{"compound": "tetragonal Co2InZn", "space_group": "P4/mmm", "method": "PBEsol+DMFT", "electronic specific-heat coefficient γ [mJ/(mol K²)]": 8.876}
{"compound": "tetragonal LiRh2Ti", "space_group": "P4/mmm", "system": "in the unit cell of TiRh2Zn", "method": "PBEsol+DMFT", "electronic specific-heat coefficient γ [mJ/(mol K²)]": 4.672}
{"compound": "A15 V3Au", "space_group": "Pm-3n", "method": "PBEsol+DMFT", "electronic specific-heat coefficient γ [mJ/(mol K²)]": 36.396}
{"compound": "hexagonal PdSiZr", "space_group": "P63mc", "method": "PBEsol+DMFT", "electronic specific-heat coefficient γ [mJ/(mol K²)]": 2.145}
{"compound": "rhombohedral Co3Ni3Sn2", "space_group": "R3m", "method": "PBEsol+DMFT", "electronic specific-heat coefficient γ [mJ/(mol K²)]": 26.856}
{"compound": "tetragonal BaHO2V", "space_group": "P4/mmm", "method": "PBEsol+DMFT", "electronic specific-heat coefficient γ [mJ/(mol K²)]": 31.815}
{"compound": "Nb3Si5C8", "space_group": "P3m1", "method": "PBEsol+DMFT", "electronic specific-heat coefficient γ [mJ/(mol K²)]": 16.03}
{"compound": "tetragonal Ni2TiZn", "space_group": "P4/mmm", "method": "PBEsol+DMFT", "electronic specific-heat coefficient γ [mJ/(mol K²)]": 9.264}
{"compound": "trigonal Co4IrPt(10-10)", "space_group": "P-3m1", "system": "4.5 Å thick film", "method": "PBEsol+DMFT", "electronic specific-heat coefficient γ [mJ/(mol K²)]": 151.56}
{"compound": "rhombohedral BSeV", "space_group": "R-3m", "method": "PBEsol+DMFT", "electronic specific-heat coefficient γ [mJ/(mol K²)]": 3.657}
{"compound": "β-Ti3Au", "space_group": "Pm-3n", "method": "PBEsol+DMFT", "electronic specific-heat coefficient γ [mJ/(mol K²)]": 10.636}
{"compound": "trigonal Pt4Si5V", "space_group": "P3m1", "system": "(0001) in-plane biaxial strain of +0.8%", "method": "PBEsol+DMFT", "electronic specific-heat coefficient γ [mJ/(mol K²)]": 9.67}
{"compound": "orthorhombic CuNi", "space_group": "Pmma", "system": "in the unit cell of CuPt", "method": "PBEsol+DMFT", "electronic specific-heat coefficient γ [mJ/(mol K²)]": 20.96}
{"compound": "tetragonal PRuSr", "space_group": "P4/nmm", "method": "PBEsol+DMFT", "electronic specific-heat coefficient γ [mJ/(mol K²)]": 4.929}
{"compound": "Ni3AlS4", "space_group": "I-42m", "method": "PBEsol+DMFT", "electronic specific-heat coefficient γ [mJ/(mol K²)]": 27.480}
{"compound": "orthorhombic MoO5W", "space_group": "Pmma", "method": "PBEsol+DMFT", "electronic specific-heat coefficient γ [mJ/(mol K²)]": 11.214}
{"compound": "tetragonal Al2BaIrRh", "space_group": "I-4m2", "method": "PBEsol+DMFT", "electronic specific-heat coefficient γ [mJ/(mol K²)]": 2.095}
{"compound": "La2OsRu2Ni", "space_group": "C2/m", "method": "PBEsol+DMFT", "electronic specific-heat coefficient γ [mJ/(mol K²)]": 11.664}
{"compound": "orthorhombic Ba3O9RuTiZr", "space_group": "Amm2", "system": "in the unit cell of Sr3ZrTiRuO9", "method": "PBEsol+DMFT", "electronic specific-heat coefficient γ [mJ/(mol K²)]": 59.35}
{"compound": "Cr5Ge3C", "space_group": "P63/mcm", "system": "-2.4% uniaxial strain along [0001]", "method": "PBEsol+DMFT", "electronic specific-heat coefficient γ [mJ/(mol K²)]": 43.353}
{"compound": "VSeTe", "space_group": "P3m1", "method": "PBEsol+DMFT", "electronic specific-heat coefficient γ [mJ/(mol K²)]": 19.356}
{"compound": "NbO", "space_group": "Pm-3m", "system": "at 5 GPa", "method": "PBEsol+DMFT", "electronic specific-heat coefficient γ [mJ/(mol K²)]": 2.542, "measured": "NbO (ordered defect NaCl, Pm-3m) at ambient pressure: Sommerfeld coefficient 2.48 mJ/(mol K²)"}
{"compound": "monoclinic BCRu", "space_group": "P21/m", "method": "PBEsol+DMFT", "electronic specific-heat coefficient γ [mJ/(mol K²)]": 3.498}
{"compound": "tetragonal Al5NbNi2(100)", "space_group": "I4/mmm", "system": "3.9 Å thick film", "method": "PBEsol+DMFT", "electronic specific-heat coefficient γ [mJ/(mol K²)]": 12.352}
{"compound": "tetragonal AuIn2Ti3", "space_group": "P4/mmm", "method": "PBEsol+DMFT", "electronic specific-heat coefficient γ [mJ/(mol K²)]": 19.710}
{"compound": "monoclinic Co7NiTi4", "space_group": "P2/m", "method": "PBEsol+DMFT", "electronic specific-heat coefficient γ [mJ/(mol K²)]": 62.05}
{"compound": "tetragonal Ca2N2Ru", "space_group": "I4/mmm", "method": "PBEsol+DMFT", "electronic specific-heat coefficient γ [mJ/(mol K²)]": 10.890}
{"compound": "tetragonal Ca2Ni", "space_group": "I4/mcm", "method": "PBEsol+DMFT", "electronic specific-heat coefficient γ [mJ/(mol K²)]": 4.344}
{"compound": "hcp Ru", "space_group": "P63/mmc", "system": "(0001) in-plane biaxial strain of -0.8%", "method": "PBEsol+DMFT", "electronic specific-heat coefficient γ [mJ/(mol K²)]": 2.179, "measured": "unstrained Ru (P63/mmc): Sommerfeld coefficient 2.95 mJ/(mol K²) (from 1.5 to 4 K, from the heat capacity)"}
{"compound": "tetragonal Fe4RuZr5", "space_group": "P4/mmm", "system": "in the unit cell of Ti5RuFe4", "method": "PBEsol+DMFT", "electronic specific-heat coefficient γ [mJ/(mol K²)]": 12.82}
{"compound": "hexagonal Co4NiPt", "space_group": "P6/mmm", "system": "under 12 GPa pressure", "method": "PBEsol+DMFT", "electronic specific-heat coefficient γ [mJ/(mol K²)]": 159.30}
{"compound": "cubic InNiSn", "space_group": "F-43m", "method": "PBEsol+DMFT", "electronic specific-heat coefficient γ [mJ/(mol K²)]": 2.793}